[PBEsol] Hg3SeTe2 (I-4m2), external pressure of 2 GPa: lattice constant a = 4.484 Å, lattice constant c = 18.79 Å, density = 8.230 g/cm³, mean distance to the nearest neighbour = 2.715 Å, shortest distance from Te to its first shell of neighbours = 2.776 Å, longest distance from Te to its first shell of neighbours = 2.777 Å
[HSE06] SiGe9 (I-4m2), uniaxial [110] strain of +1.6%: lattice constant a = 4.025 Å, lattice constant c = 28.17 Å, density = 4.961 g/cm³, mean distance to the nearest neighbour = 2.453 Å, shortest distance from Ge to its first shell of neighbours = 2.429 Å, longest distance from Ge to its first shell of neighbours = 2.466 Å
[r2SCAN] LiYS2 (I41/amd), +0.8% biaxial strain in the (001) plane: lattice constant a = 5.473 Å, lattice constant c = 11.12 Å, density = 3.191 g/cm³, mean distance to the nearest neighbour = 2.723 Å, shortest distance from Li to its first shell of neighbours = 2.737 Å, longest distance from Li to its first shell of neighbours = 2.839 Å
[r2SCAN] HfZrTi2N4 (Pmm2): lattice constant a = 3.056 Å, lattice constant b = 5.285 Å, lattice constant c = 5.295 Å, density = 8.184 g/cm³, mean distance to the nearest neighbour = 2.182 Å
[r2SCAN] Mg3Al2SiO8 (Cm): lattice constant a = 16.62 Å, lattice constant b = 3.014 Å, lattice constant c = 5.545 Å, density = 3.397 g/cm³, mean distance to the nearest neighbour = 1.840 Å, β of the conventional cell = 95.42 °
[HSE06] cubic Hf3N4: lattice constant a = 6.695 Å, density = 13.09 g/cm³, mean distance to the nearest neighbour = 2.198 Å, shortest distance from Hf to its first shell of neighbours = 2.198 Å, longest distance from Hf to its first shell of neighbours = 2.447 Å [experimental value: a = 6.702 Å (powder), density = 13.06 g/cm³ (cubic (c-Hf3N4))]
[r2SCAN] Co3AgAl4 (P4/mmm), external pressure of 3 GPa: lattice constant a = 2.799 Å, lattice constant c = 12.53 Å, density = 6.642 g/cm³, mean distance to the nearest neighbour = 2.474 Å, shortest distance from Co to its first shell of neighbours = 2.422 Å, longest distance from Co to its first shell of neighbours = 2.449 Å
[r2SCAN] WAu3 (Pmmn): lattice constant a = 4.661 Å, lattice constant b = 6.006 Å, lattice constant c = 4.828 Å, density = 19.04 g/cm³, mean distance to the nearest neighbour = 2.768 Å, shortest distance from W to its first shell of neighbours = 2.790 Å
[HSE06+D3] MnSiO3 clinopyroxene (remark: D3 may have made this false): lattice constant a = 9.565 Å, lattice constant b = 9.127 Å, lattice constant c = 5.248 Å, cell angle β = 103.35 degrees
[r2SCANh] C14 HfMn2: lattice constant a = 5.285 Å, lattice constant c = 8.490 Å [experimental value: a = 4.995, c = 8.213 Å (MgZn2 type, X-ray powder diffraction)]
[r2SCAN] Y3RhIn3Ge2 (P-62m): lattice constant a = 7.272 Å, lattice constant c = 4.303 Å, density = 7.240 g/cm³, mean distance to the nearest neighbour = 2.846 Å, mean distance from In to its 6 nearest neighbours = 2.882 Å
[r2SCAN] C3Si7 (Cm), +2.4% biaxial strain in the (001) plane: lattice constant a = 11.70 Å, lattice constant b = 3.379 Å, lattice constant c = 8.330 Å, density = 2.745 g/cm³, mean distance to the nearest neighbour = 2.009 Å, shortest distance from C to its first shell of neighbours = 1.897 Å